DFT results

Within r2SCAN, LaY₂Ni₄Al₂ (C2/m) is found to have a Drude plasma energy of 3.1 eV, an rms Fermi velocity √⟨v_F²⟩ of 0.31 ×10⁶ m/s, an electronic density of states N(EF) for both spin directions of 0.70 per eV per atom, an electron–phonon coupling constant λ of 0.41, a transport EPC parameter of 0.43 and a phonon energy at which the cumulative transport electron-phonon coupling reaches half its total of 15 meV. Within r²SCAN+U, RbCuGaF₆ (C2) is found to have a depth of the other spin channel's band edge below the valence band maximum of 0.57 eV and an E_CBM(opposite spin) − E_CBM of 2.39 eV. C10H28ClN5O11S (C2) was studied in r²SCAN+rVV10, where its pressure derivative of the band gap equals -3.3 meV/GPa, its calculated band gap volume deformation potential equals 0.07 eV, its calculated volume deformation potential of the minimum direct band gap equals 0.10 eV and its bulk modulus (K) equals 19.9 GPa. Within r²SCAN+rVV10, C₆H₁₅SSb (P31c) is found to have an effective mass of electrons of 1.70 m_e. NiMnSe₂ (P-4m2) was studied in r²SCAN+rVV10, where its calculated monolayer energy gap equals 0.00 eV and its calculated band gap of the insulating spin channel in the monolayer equals 1.59 eV. Within PBEsol, Ag2Sc2S3Se (C2) (+1% biaxial strain in the (001) plane) (remark: without LO-TO splitting) is found to have a maximum zone-center phonon frequency (no LO-TO splitting) of 349 cm-1. Within r²SCAN+rVV10, delta-cesium lead triiodide (Pnma) is found to have an E_f of -1.20 eV/atom. Measurements on it find a formation enthalpy of -538.9 kJ/mol, or -1.117 eV/atom (solution calorimetry in DMSO). SrGeSe2 (C2/c) was studied in r²SCAN+rVV10 shifted to the HSE06 gap, where its calculated onset energy in excess of the band gap Eg equals 0.18 eV, its threshold energy for direct absorption of 10 per micrometer equals 2.70 eV, its direct optical absorption coefficient α at λ = 589 nm equals 1.7 per μm and its theoretical maximum power conversion efficiency of a 0.5 μm thick solar cell from direct absorption equals 20.2 %.